Simulation summary

Cu4AuSi (space group Imma, orthorhombic) was studied in r2SCAN, where its interband ε2 (0.5 eV) equals 98, its interband ε2 (0.75 eV) equals 57, its interband ε2 (1 eV) equals 46, its interband ε2 (1.25 eV) equals 27, its interband ε2 (1.5 eV) equals 19 and its interband ε2 (2 eV) equals 11.

Within r2SCAN+rVV10, Rb2SrMgBi2 (space group Pmc21) is found to have an energy above hull of 18 meV/atom, a cohesive energy of 2.48 eV/atom, a density of 5.26 g/cm³ and a formation energy with spin-orbit coupling of -0.713 eV/atom.

Within r2SCAN, CuGa3P2Se2 (space group P-4m2, tetragonal) is found to have a formation energy of -0.54 eV per atom.

Within r2SCAN, ZrW2 (space group Fd-3m) is found to have an absorption of a small sphere in water (400 to 700 nm) of 9.6 μm²/μm³ and an absorption of a small sphere in water (700 to 1350 nm) of 3.3 μm²/μm³.

Within r2SCAN, SrMg2(PO4)2 (space group P-3, trigonal) is found to have an energy above hull of 24 meV/atom, a cohesive energy of 5.60 eV/atom and a density of 2.91 g/cm³.

Within r2SCAN, Cs2CO3 (space group P63/mmc) is found to have an energy above hull of 14 meV/atom, a cohesive energy of 4.78 eV/atom and a density of 4.19 g/cm³. Experimentally, Cs2CO3 (P21/c) has a density of 4.24 g/cm³.

Mo2RhCu5 (space group Amm2, orthorhombic) was studied in r2SCAN, where its lattice constant a equals 4.248 Å, its lattice constant b equals 5.306 Å, its lattice constant c equals 9.180 Å, its density equals 9.831 g/cm³, its mean distance to the nearest neighbour equals 2.546 Å and its mean distance from Mo to its 12 nearest neighbours equals 2.644 Å.

tungsten dinitride (space group Fd-3m, cubic) (under biaxial strain of +3.6% in the (001) plane) was studied in r2SCAN, where its density equals 4.467 g/cm³, its mean distance to the nearest neighbour equals 1.859 Å, its shortest distance from W to its first shell of neighbours equals 1.859 Å, its longest distance from W to its first shell of neighbours equals 1.859 Å and its strain normal to the (001) plane equals -5.335 %. In the lab, unstrained WN2 (hexagonal) shows a density of 7700 kg/m³.

Within HSE06, a random alloy of Mo(Se0.8835Te0.1165)2 (space group P63/mmc, hexagonal) is found to have a calculated band gap with spin-orbit coupling of 1.37 eV, a calculated least direct gap of 1.75 eV and a calculated gap bowing of -0.14 eV.

PtSi2 (space group Pnnm, orthorhombic) was studied in LDA, where its volume equals 15.6 Å³ per atom.

Sr2MgAg3Bi4 (space group P-4m2, tetragonal) was studied in r2SCAN+rVV10, where its states at Fermi level with spin-orbit coupling equals 0.15 per eV per atom.

W2C (111) (ζ-Fe2N structure) with a RuAl (110) overlayer was studied in r2SCAN+rVV10, where its work of separation equals 3.67 J/m², its work of adhesion (at most twice the metal's surface energy) equals 3.67 J/m², its contact angle equals 68.9 degrees and its spacing equals 1.79 Å.

Within r2SCAN, Co4Ga (space group I4/m, tetragonal) is found to have a resistivity times mean free path along worst axis of 9.45 ×10⁻¹⁶ Ω m² and a spin polarisation of current of 77 %.

Within r2SCAN, Y6Cu5Al (space group Cmmm, orthorhombic) is found to have a formation energy of -0.25 eV per atom.

Y4MnGa12 (space group Im-3m, cubic) was studied in r2SCAN, where its states at the Fermi level per eV per atom of its element (Y 4d) equals 0.32, its states at the Fermi level per eV per atom of its element (Mn 3d) equals 0.42, its states at the Fermi level per eV per atom of its element (Ga 4s) equals 0.054 and its states at the Fermi level per eV per atom of its element (Ga 4p) equals 0.16.

Ti4Fe2AlC5 (space group P63/mmc, hexagonal) (double counting: fixed, bands: r2scan, kelvin: 600) was studied in r2SCAN+DMFT at 600 K with a fixed double counting, where its magnetic ions' share of the states at the poorer edge of the gap by DMFT, taken as 0 if there is no gap or a wide band sets it equals 0.00 %.

Within r2SCAN, Ba3AgBi2O9 (space group P-3m1, trigonal) is found to have a resistivity times mean free path along worst axis of 50.6 ×10⁻¹⁶ Ω m².

Within r2SCAN+rVV10, Cs2CuCl7 (space group I4/mmm, tetragonal) is found to have a shear modulus of 9.1 GPa, a Young's modulus of 23.5 GPa, a Poisson ratio of 0.29, a density of 3.37 g/cm³, a hydrostatic bulk modulus of 18.6 GPa and a universal anisotropy index of 1.9.

Zr2Ru (space group Cmcm, orthorhombic) was studied in r2SCAN, where its field gradient Vzz (Ru) equals -3.38 ×10²¹ V/m², its field gradient's asymmetry (Ru) equals 0.14, its quadrupole coupling size (Ru) equals 37.6 MHz and its highest NQR line (Ru) equals 11.2 MHz.

C7H14BiNO2S2 (space group P21, monoclinic) was studied in r2SCAN+rVV10, where its energy above hull equals 139 meV/atom, its cohesive energy equals 4.21 eV/atom, its density equals 2.55 g/cm³ and its formation energy with spin-orbit coupling equals -0.277 eV/atom.

Zn2Al7Zr21N33 (space group Cm, monoclinic) was studied in r2SCAN, where its bulk modulus equals 216 GPa.

Within r2SCAN, YPd6Ga4 (space group P-6m2, hexagonal) is found to have an interband ε2 (3 eV) of 12 and an interband ε2 (5 eV) of 6.3.

α-divanadium pentoxide (under uniaxial strain of +4.5% in the [010] direction) was studied in r2SCAN (remark: without LO-TO splitting), where its highest zone-center phonon equals 1029 cm⁻¹. Measurements on unstrained V2O5 (layered V2O5 (PDF 41-1426), Pmmn) find a highest zone-centre phonon of 996 cm⁻¹ (powder, operando Raman spectroscopy).

magnesium metasilicate ilmenite was studied in PBEsol, where its volume equals 8.8 Å³ per atom. As measured, it has a volume of 8.75 Å³/atom (diffraction).